DFT results

Compound & Symmetry & System & Functional & Remark & Result & observed \\
\hline
ScNi & Pm-3m & at 4 GPa & PBEsol & - & a-axis lattice constant 3.092 Å; density 5.822 g/cm^3; ⟨d_NN⟩ 2.678 Å; shortest center-to-vertex distance in the Ni coordination polyhedron 2.678 Å; largest Ni–ligand distance in the first coordination shell 2.678 Å; relative change in volume ΔV/V_0 -3.065 % & ScNi (Pm-3m) at ambient pressure: a = 3.171 Å (polycrystal, X-ray diffraction) \\
SrMg2P2 & P-3m1 & - & a calculation of masses (PBEsol's bands fitted to HSE06's, without spin-orbit coupling) & - & HSE06 Fermi surface complexity factor for electrons 6.2; m*_DOS,e (HSE06) 1.32 m_0; effective mass m* of electrons along the axis of smallest mass from the HSE06 hybrid functional 0.28 m_0; largest principal electron effective mass (HSE06) 1.70 m_0; smallest HSE06 direct gap between the first and second conduction bands near the band edge 1.66 eV; assured Fermi surface complexity factor for electrons from HSE06 6.2 & - \\
CuNi4O8 & C2/m & - & r2SCAN+U & - & cell volume per atom 10.4 Å³ per atom & - \\
Ga2AlPAs2 & Cm & - & r2SCAN & - & a-axis lattice constant 13.12 Å; unit-cell parameter b 3.959 Å; unit cell dimension c 5.597 Å; density 4.383 g/cm^3; ⟨d_NN⟩ 2.395 Å; lattice parameter β (conventional cell) 115.2 ° & - \\
K2Li6Pd & P-3m1 & - & r2SCAN & - & density 1.42 g/cm^3; E_hull (compound itself excluded from the hull) 60 meV atom⁻¹; cohesive energy E_c 1.76 eV per atom; total density of states (TDOS) at E_F 0.37 per eV per atom & - \\
Zr5SnSb3 & Amm2 & - & r2SCAN & - & density 7.79 g/cm^3; E_hull (compound itself excluded from the hull) 36 meV atom⁻¹; cohesive energy E_c 5.13 eV per atom; total density of states (TDOS) at E_F 0.60 per eV per atom & - \\
CaF2-type nickel disilicide & - & at 8 GPa & LDA & without LO-TO splitting & highest Γ-point phonon frequency 362 cm-1 & - \\
CsNaHfTe3 & C2/c & - & r2SCAN+rVV10 & - & formation energy per atom -1.13 eV per atom & - \\
NaLiNi2Ge2 & P4mm & - & PBEsol & - & electrical resistivity at 300 K 40.5 μΩ-cm & - \\
Sc2B3H & R-3m & - & r2SCAN & - & formation energy per atom -0.84 eV per atom & - \\
CuMnF5 & C2/c & - & r2SCAN+U+rVV10 & - & site magnetic moment (max.) 3.29 Bohr magnetons; μ_0M_s 0.00 T; energy of the lowest non-ferromagnetic order relative to the ferromagnetic state -26 meV per magnetic atom & - \\
Li2CoBr2Cl2 & Imma & - & r2SCAN+rVV10 & - & magnetization M 0.00 μ_B/atom & - \\
NeAs4XeO6 & Cm & - & vdW-DF3-opt2 & - & magnetization M 0.00 μ_B/atom & - \\
LiF2 & C2/m & - & HSE06, on the structure from r2SCAN+rVV10, of the electrons alone, at long wavelengths & - & n (HSE06) 1.430; HSE06 birefringence 0.370 & - \\
TiNiSi & F-43m & -1.2% uniaxial strain along [001] & PBEsol & - & density 5.359 g/cm^3; ⟨d_NN⟩ 2.384 Å; shortest center-to-vertex distance in the Ni coordination polyhedron 2.384 Å; largest Ni–ligand distance in the first coordination shell 2.384 Å; mean lateral strain ε_lat 0.341 % & - \\
zincblende gallium arsenide & F-43m & +0.75% shear strain between [110] and [001] & PBEsol & - & wavenumber of the lowest-lying optical phonon at the Brillouin zone centre (negative if imaginary) 266.7 cm-1; mean κ_lat (T = 300 K) 36.01 W m⁻¹ K⁻¹; orientation-averaged phonon thermal conductivity at 300 K for isotopically pure material 36.75 W m⁻¹ K⁻¹ & unstrained GaAs (F-43m): thermal conductivity 46 W/(m K) (typical value) \\
NaVMoO6 & Cm & - & the RPA on the volume (on PBEsol's orbitals) & - & volume in the random-phase approximation 12.90 Å³ per atom & - \\
Ti2AlB & P63/mmc & - & r2SCAN & - & wavenumber of the lowest-lying optical phonon at the Brillouin zone centre (negative if imaginary) 87.62 cm-1; basal-plane ρ_e-ph at 300 K 23.28 μΩ-cm; ρ_c (phonon-limited, 300 K) 95.97 μΩ-cm; electron-phonon coupling strength λ 0.488; electron mean free path at 300 K 4.210 nm & - \\
Sr2CePtO6 & C2/m & - & r2SCAN & - & formation energy per atom -2.61 eV per atom & - \\
Cs2RbBiO4 & Pmmn & - & r2SCAN+rVV10 & - & density 5.14 g/cm^3; cohesive energy E_c 3.46 eV per atom & - \\
Ca2BiF7 & Imm2 & compare: mixture & RPBE & - & volume V from the Hammer–Hansen–Nørskov functional (RPBE) 15.78 Å³ per atom; RPBE formation energy -3.112 eV per atom & - \\
Zr6TcTe2 & P-62m & - & r2SCAN & the magnetic order is undecided & magnetization M 0.00 μ_B/atom & - \\
Nb3N4 & P63/m & - & r2SCAN, for the best-conducting or the mean polarisation & above a zero of ε1 at 1.23 eV that is too damped to count & lowest plasmon excitation energy (polarization-averaged or polarized along the best-conducting direction) 13.93 eV & - \\
α-tin & Fd-3m & -2.4% uniaxial strain along [110] & r2SCAN & - & average DOS within approximately ±0.2 eV of the Fermi level 0.034 states/eV per atom; E_strain 4.319 meV atom⁻¹; stress along the uniaxial loading direction (positive for tension) -1.583 GPa & - \\
CrMnAs & F-43m & - & r2SCAN & - & calculated energy band gap 0.00 eV & - \\
BaZnGaSn2 & I4mm & - & r2SCAN & - & electron-phonon resistivity at 300 K along the direction of highest conductivity 10.09 μΩ-cm; maximum-to-minimum directional resistivity ratio 12.28; phonon contribution to the resistivity at 77 K (Ziman formula, r2SCAN meta-GGA) 3.04 μΩ-cm; phonon-limited (1/ρ)(dρ/dT) at T = 300 K from r2SCAN 0.344 % per K; r2SCAN Drude scattering time τ at 300 K 10.8 fs; unscreened plasma frequency ω_p from the r²SCAN functional 5.57 eV & - \\
POBr9 & P21/m & - & r2SCAN+D4 & - & density 3.47 g/cm^3 & - \\
Ca2Sn3Te5 & R-3m & - & r2SCAN+rVV10 & - & cell volume per atom 32.1 Å³ per atom & - \\
Ba2Zr3O8 & C2/m & - & r2SCAN & - & density 5.19 g/cm^3; E_hull (compound itself excluded from the hull) 91 meV atom⁻¹; cohesive energy E_c 6.91 eV per atom & - \\
Pb3UO6 & Pnma & - & r2SCAN & - & density 9.00 g/cm^3; E_hull (compound itself excluded from the hull) -17 meV atom⁻¹; cohesive energy E_c 5.21 eV per atom & - \\
rocksalt hafnium carbide & Fm-3m & +4.5% shear strain between [001] and [110] & PBEsol & - & wavenumber of the lowest-lying optical phonon at the Brillouin zone centre (negative if imaginary) 432.9 cm-1; electron-phonon coupling strength λ 0.177; electron mean free path at 300 K 23.76 nm & - \\
ordered Sr0.25Ca0.75Se & P3m1 & - & PBE & - & magnetization M 0.00 μ_B/atom & - \\